Calculated properties

## SrAlON in Pca21
r²SCAN results
remark: signs depend on the cell's orientation
nonlinear optical coefficient d33: 3.57 pm/V
nonlinear optical coefficient d32: -1.37 pm/V
nonlinear optical coefficient d31: -0.82 pm/V

## Co₉Ta₂Y in No. 166
r²SCAN + SOC results
MAE/V: 4.32 MJ/m³
magnetocrystalline anisotropy (MCA): 0.47 meV per magnetic atom
anisotropy field B_a: 11 T
hardness parameter κ: 2.28
theoretical maximum energy product: 208 kJ/m³
magnetic polarization J (spin only): 1.02 T

## Rh₄Ir₃Co₃La₂ in No. 44
PBEsol results
density: 12.39 g/cc
mean nearest-neighbour distance: 2.599 Å
unit-cell edge length a: 8.532 Å
cell length b: 8.875 Å
unit-cell parameter c: 5.107 Å
average nearest-neighbor distance around Ir (CN = 8): 2.591 Å

## C₁₈H₂₀N₂O₄S₂ in No. 2
r²SCAN+rVV10 results
electric field gradient V_zz at N: -8.96 ×10²¹ V/m²
N-site field-gradient asymmetry parameter: 0.28
unsigned quadrupole coupling constant (QCC) of N: 4.43 MHz
highest-frequency N NQR line: 3.63 MHz
electric field gradient V_zz at S: -1.52 ×10²¹ V/m²
S-site field-gradient asymmetry parameter: 0.15

## amorphous Sb35Se38Te27
r²SCAN+rVV10 results
remark: a learned potential made the glass; its conductivities tend to be high
300 K min. thermal conductivity (Cahill-Pohl): 0.25 W/m-K
high-temperature minimum thermal conductivity (Cahill model): 0.25 W/m-K
longitudinal sound velocity: 2.22 km s⁻¹
shear sound velocity: 1.17 km s⁻¹

## Sc2ZrZn9 in R-3m
r²SCAN results
bulk modulus B_0: 101 GPa

## AlGaAs (Al fraction 0.1875)/InGaP (In fraction 0.375), (001) orientation, at the in-plane lattice constant of GaAs
HSE06 + SOC results
CBO (In₀.₃₇₅Ga₀.₆₂₅P relative to Al₀.₁₈₇₅Ga₀.₈₁₂₅As): 0.096 eV
VBO (Al₀.₁₈₇₅Ga₀.₈₁₂₅As relative to In₀.₃₇₅Ga₀.₆₂₅P): 0.322 eV
computed band gap of Al₀.₁₈₇₅Ga₀.₈₁₂₅As: 1.534 eV
computed band gap of In₀.₃₇₅Ga₀.₆₂₅P: 1.951 eV

## Nb3PdAu in I4mm
r²SCAN results
CIELAB lightness L*: 81
a* value: -2
CIELAB b*: 1
chroma C*: 2

## Al₂Si₂O₇ in No. 12
r²SCAN results
remark: without LO-TO splitting
top zone-centre optical mode: 1276 cm-1

## SnCaP in No. 129
r²SCAN+rVV10 results
plasma frequency ω_p: 4.48 eV
Fermi velocity v_F (rms): 9.23 ×10⁵ m/s
resistivity–mean free path product (ρλ): 24.9 ×10⁻¹⁶ Ω m²
smallest intraband plasma frequency: 1.88 eV
maximum Drude plasma frequency: 5.32 eV
best-axis ρλ: 18.5 ×10⁻¹⁶ Ω m²

## Na₂KSbCl₆ in No. 146, Na-site Sr (SrNa) (site 1 of 2), 1 in 8
r²SCAN results
net spin magnetic moment per cell: 1 μB
maximum spin magnetic moment on a single atom: 0.136 μB

## NbZn13 in C2/m
r²SCAN results
interband ε_2 at 3 eV: 26
interband ε_2 at 5 eV: 5.4

## AlZnZr₄ in No. 97
r²SCAN results
CIELAB lightness L*: 83
a* value: -4
CIELAB b*: 2
chroma C*: 4

## Cu₃Mo₂O₁₀H₂ in No. 2
r²SCAN results
elastic constant C44: 23.7 GPa
elastic constant C55: 36.6 GPa
elastic constant C66: 23.1 GPa
elastic constant C14: -4.9 GPa
elastic constant C15: -12.4 GPa
elastic constant C16: 2.9 GPa

## In₅RuY₃ in No. 189
r²SCAN results
DOS at the Fermi level: 0.50 per eV per atom

## Ba₄K₄AsP₃ in No. 215
PBEsol results
highest Gamma-point phonon wavenumber of the calculated cell: 199.0 cm-1
KBaP–KBaAs mixing energy (F4̄3m endmembers as reference): 1.141 meV atom⁻¹

## tetragonal LaOCl, at 300 K
r²SCAN results
κ_lat (a axis): 6.9 W/m-K
κ_ph ∥ b: 6.9 W/m-K
lattice thermal conductivity κ_l in the c direction: 2.1 W/m-K

## NiPtHf₂Ge₂ in No. 115
HSE06 results
computed direct gap E_g,dir: 0.916 eV

## Tl2In2Ga2Te9 in P-4, temperature: 600, bands: hse06, carriers: electrons, doping: 19
phonons at Γ and the response to a field (r²SCAN+rVV10) results
total (electronic + ionic) dielectric constant passed to AMSET: 27.2
effective polar-optical-phonon (POP) energy: 11 meV

## In₀.₁₂₅Al₀.₀₆₂₅Ga₀.₈₁₂₅As/Al₀.₀₆₂₅Ga₀.₉₃₇₅As₀.₇₅Sb₀.₂₅, (001) orientation, at the in-plane lattice constant of GaAs
HSE06 + SOC results
CBO (Al₀.₀₆₂₅Ga₀.₉₃₇₅As₀.₇₅Sb₀.₂₅ relative to In₀.₁₂₅Al₀.₀₆₂₅Ga₀.₈₁₂₅As): 0.162 eV
VBO (In₀.₁₂₅Al₀.₀₆₂₅Ga₀.₈₁₂₅As relative to Al₀.₀₆₂₅Ga₀.₉₃₇₅As₀.₇₅Sb₀.₂₅): -0.324 eV
computed band gap of In₀.₁₂₅Al₀.₀₆₂₅Ga₀.₈₁₂₅As: 1.19 eV
computed band gap of Al₀.₀₆₂₅Ga₀.₉₃₇₅As₀.₇₅Sb₀.₂₅: 1.03 eV

## Ag2CuFeF7 in C2/c
r²SCAN+U results
elastic constant C44: 16.2 GPa
elastic constant C55: 23.1 GPa
elastic constant C66: 26.1 GPa
elastic constant C15: -12.4 GPa
elastic constant C25: 0.3 GPa
elastic constant C35: -13.1 GPa

## BiTlI₄ in No. 15
r²SCAN+rVV10 results
atomic volume: 44 Å^3/atom

## Mn₂GeSe₄ olivine
r²SCAN results
atomic volume: 23 Å^3/atom
expt.: volume = 23.35 Å³/atom (diffraction)

## LaKP in No. 44, at 6 GPa
r²SCAN results
remark: doubtful: the average over energy may be far from the value at the Fermi level itself, and can even change the other way
density of states within about 0.2 eV of the Fermi energy: 0.492 states/eV per atom

## Au₃CuPd₁₂ in No. 123
r²SCAN results
Bader partial charge averaged over Pd sites: 0.01 e
Bader partial charge averaged over Cu sites: 0.31 e
Bader partial charge averaged over Au sites: -0.16 e

## Ti4Zn3Ga in Pmmm
r²SCAN results
net magnetization: 0.0 μ_B/atom

## a-GeAsTe (atomic ratio Ge:As:Te = 32:38:30)
r²SCAN+rVV10 results
remark: a learned potential made the glass; this method failed its lab check; its conductivities tend to be low
k_AF (T = 100 K): 0.149 W/m-K
k_AF (T = 150 K): 0.158 W/m-K
k_AF (T = 200 K): 0.162 W/m-K
k_AF (T = 250 K): 0.164 W/m-K
k_AF (T = 400 K): 0.166 W/m-K
k_AF (T = 500 K): 0.166 W/m-K

## Ru₃Nb₂Mg in No. 123
r²SCAN results
modulus of rigidity (G): 97.4 GPa
Young's modulus: 247 GPa
lateral contraction ratio ν: 0.27
density: 9.08 g/cc
K: 177 GPa
A^U: 0.14

## In₂Cu₅Mn in No. 123
r²SCAN results
worst-axis ρ_0λ: 28.3 ×10⁻¹⁶ Ω m²

## benitoite-type SnBaSi₃O₉, neutral O monovacancy (VO), site 12l at 0.09 0.41 0.11, O-rich
r²SCAN results
formation energy E_f: 5.3 eV

## BaLa2MgO5 in Immm, holes
HSE06 + SOC results
thermopower S with 1e+18 carriers/cm³ at 300 K: 702 μV K⁻¹
thermopower S with 1e+19 carriers/cm³ at 300 K: 504 μV K⁻¹
thermopower S with 1e+20 carriers/cm³ at 300 K: 311 μV K⁻¹
thermopower S with 1e+21 carriers/cm³ at 300 K: 144 μV K⁻¹

## Cr₂Ni₃O₈ in No. 20, at 300 K
r²SCAN+U results
median heat-carrier MFP: 66 nm
median group speed of heat-conducting phonon modes: 3.5 km s⁻¹
median τ_ph (heat carriers): 17 ps